Calculated properties

With r²SCAN+rVV10, we obtain for monoclinic Bi2 Mo1 O10 Te2 in C2/c a magnitude of CQ(Mo) of 5.36 MHz, a highest Mo NQR frequency of 1.50 MHz, a zz component of the Te electric-field-gradient tensor in its principal axis system of -49.4 ×10²¹ V/m² and an EFG asymmetry parameter η at the Te site of 0.08.
Calculations on Sc6RuIn5 in Cmmm with r2SCAN yield a Sc 3d partial density of states at the Fermi level per eV per Sc atom of 0.61, a Ru 4d partial density of states at the Fermi level per eV per Ru atom of 0.49, an In 5s partial density of states at the Fermi level per eV per In atom of 0.026 and an In 5p partial density of states at the Fermi level per eV per In atom of 0.13.
Calculations on monoclinic Al3 B1 N2 Sb2 in Cm with r2SCAN (remark: without LO-TO splitting) yield a highest optical phonon frequency at Γ of 783 cm-1.
Calculations on tetragonal I4 K1 Li1 Mn1 in I4̄ with r²SCAN+U+rVV10 yield a Weiss temperature of -6.0 K.
With r²SCAN+U, we obtain for KFe(SO4)2·H2O in P21/m a mean force-constant self-term for K of 34 N/m, a mean force-constant self-term for Fe of 265 N/m, a mean force-constant self-term for H of 270 N/m, a mean force-constant self-term for S of 1215 N/m and a mean force-constant self-term for O of 389 N/m.
With PBEsol, we obtain for monoclinic Ag2 In2 S5 Zn1 in Cm a V/N of 22.8 Å³/atom.
With r²SCAN+rVV10, we obtain for amorphous GaGeS (atomic ratio Ga:Ge:S = 20:18:62) (remark: a learned potential made the glass) a harmonic vibrational heat capacity per unit mass at 100 K of 0.271 J/(g K), a harmonic vibrational heat capacity per unit mass at 150 K of 0.361 J/(g K), a harmonic vibrational heat capacity per unit mass at 200 K of 0.417 J/(g K), a harmonic vibrational heat capacity per unit mass at 250 K of 0.451 J/(g K), a harmonic vibrational heat capacity per unit mass at 300 K of 0.473 J/(g K) and a harmonic vibrational heat capacity per unit mass at 400 K of 0.497 J/(g K).
With r2SCAN, we obtain for monoclinic Hf5 S8 in C2/m an electronic DOS at the Fermi energy of 0.31 per eV per atom.
With r2SCAN, we obtain for tetragonal Pd12 Ta1 Zn3 in P4/mmm a reflectance at a wavelength of 450 nm of 55 %, a reflectance at a wavelength of 550 nm of 66 %, a reflectance at a wavelength of 633 nm of 66 % and a reflectance at a wavelength of 650 nm of 65 %.
With LDA, we obtain for a (001) film of As2 Ca2 Pt1 (film thickness ~10 Å, plane indexed on the ordered lattice, Sb replacing the outermost As atoms) an electron work function of 4.85 eV.
With r²SCAN with HSE06 band edges, we obtain for a Be interstitial in orthorhombic Be1 Cd1 Se2 in Pna2₁ (remark: further charges may be stable) a ZPL (h⁺ capture at q = +1) of 1.81 eV, an E_rel (h⁺ capture at q = +1) of 0.67 eV, an average phonon energy ⟨ħω⟩ for hole trapping at a defect of charge +1 of 36 meV, a lower limit on the Huang–Rhys factor for hole capture by a center of charge +1 of 18.5, a classical barrier for nonradiative hole capture in charge state +1 of 0.48 eV and an emission maximum assuming radiative hole capture by a center of charge +1 of 1.14 eV.
With r²SCAN+rVV10, we obtain for amorphous Al₁₁.₅Hf₁₁.₁Si₉.₃Sc₃.₉O₆₄.₁ (remark: a learned potential made the glass) a Cahill-Watson-Pohl minimum thermal conductivity at T = 300 K of 1.0 W/m-K, a Cahill minimum lattice thermal conductivity κ_min at high temperature of 1.2 W/m-K, a longitudinal elastic wave speed of 5.50 km s⁻¹ and a transverse sound speed cT of 2.98 km s⁻¹.
With LDA, we obtain for triclinic C₁₀H₈Cl₂AgI₂N₂ in P1̄ (biaxially strained by -2.4% in the (001) plane) a DOS within ~0.4 eV of EF of 0.111 states/eV per atom.
With r2SCAN, we obtain for orthorhombic C1 Ga1 Ta3 in Cmcm an electron occupation of the 2p subshell per carbon atom of 3.3 and a carbon 2p band centre (filled states only, Fermi level at zero) of -4.86 eV.
With r²SCAN+rVV10 with HSE06 band edges, we obtain for P2₁/c La₂SiO₅ (101̄) deposited on Fm3̄m ZrO₂ (110) a valence band offset (La₂SiO₅ relative to ZrO₂) of -0.07 eV and a conduction band offset (La₂SiO₅ relative to ZrO₂) of 1.18 eV.
Calculations on orthorhombic Ba2 Mn1 S3 in Pnma with r²SCAN+rVV10 yield a Pugh's ductility index (B/G) of 1.75, a longitudinal sound velocity vL of 4.40 km s⁻¹, a shear sound velocity of 2.51 km s⁻¹, a vm of 2.79 km s⁻¹, a Debye temperature of 277 K and a minimum lattice thermal conductivity of 0.58 W/m-K.
With r²SCAN+U, we obtain for rhombohedral Br12 Ce7 Ir1 in R3̄ an electron occupation of the 5d subshell per cerium atom of 1.7, a cerium 5d band centre (filled states only, Fermi level at zero) of -3.43 eV, an electron occupation of the 4f subshell per cerium atom of 1.2, a cerium 4f band centre (filled states only, Fermi level at zero) of -1.42 eV, an electron occupation of the 5d subshell per iridium atom of 7.6 and an iridium 5d band centre (filled states only, Fermi level at zero) of -3.16 eV.
Calculations on Cl on the O site in monoclinic Cl1 Er1 Mo1 O4 in C2/m (8j site at (0.2, 0.31, 0.15)) with r²SCAN with HSE06 band edges (remark: further charges may be stable) yield a PL FWHM (300 K, hole capture, initial charge 0) of 0.65 eV.
Calculations on monoclinic O6 Pb1 Se2 in P2₁/c with HSE06 yield a computed E_gap of 2.69 eV.
Calculations on cubic Po1 Yb1 in Fm3̄m with r2SCAN yield a V/N of 33.7 Å³/atom. Experimentally, it has a volume of 35.00 Å³/atom (diffraction).
Calculations on a vacant Se site in triclinic Ag4 Hg3 Se9 Sn2 in P1 (Wyck. 1a, frac. coords. -0.04 0.34 0.41, most defect-favoring growth limit) with r²SCAN+rVV10 with HSE06 band edges (remark: further charges may be stable) yield a formation energy at the VBM for charge state +2 of 0.12 eV and a formation energy at the VBM for charge state 0 of 0.21 eV.
Calculations on trigonal Ca24 O36 Rh1 Ru5 in P3̄ with r2SCAN (remark: the magnetic order is undecided) yield a net spin moment of 0.03 μB per atom.
With r²SCAN+rVV10, we obtain for trigonal ordered MnSe₁.₅S₀.₅ in P3̄m1 a computed E_gap of 0.00 eV.
With r2SCAN, we obtain for monoclinic Al5 Ga1 Ti6 in P2/m an electron occupation of the 3d subshell per titanium atom of 3.0, a titanium 3d band centre (filled states only, Fermi level at zero) of -1.48 eV, an electron occupation of the 4s subshell per gallium atom of 1.1, a gallium 4s band centre (filled states only, Fermi level at zero) of -7.00 eV, an electron occupation of the 4p subshell per gallium atom of 2.5 and a gallium 4p band centre (filled states only, Fermi level at zero) of -3.14 eV.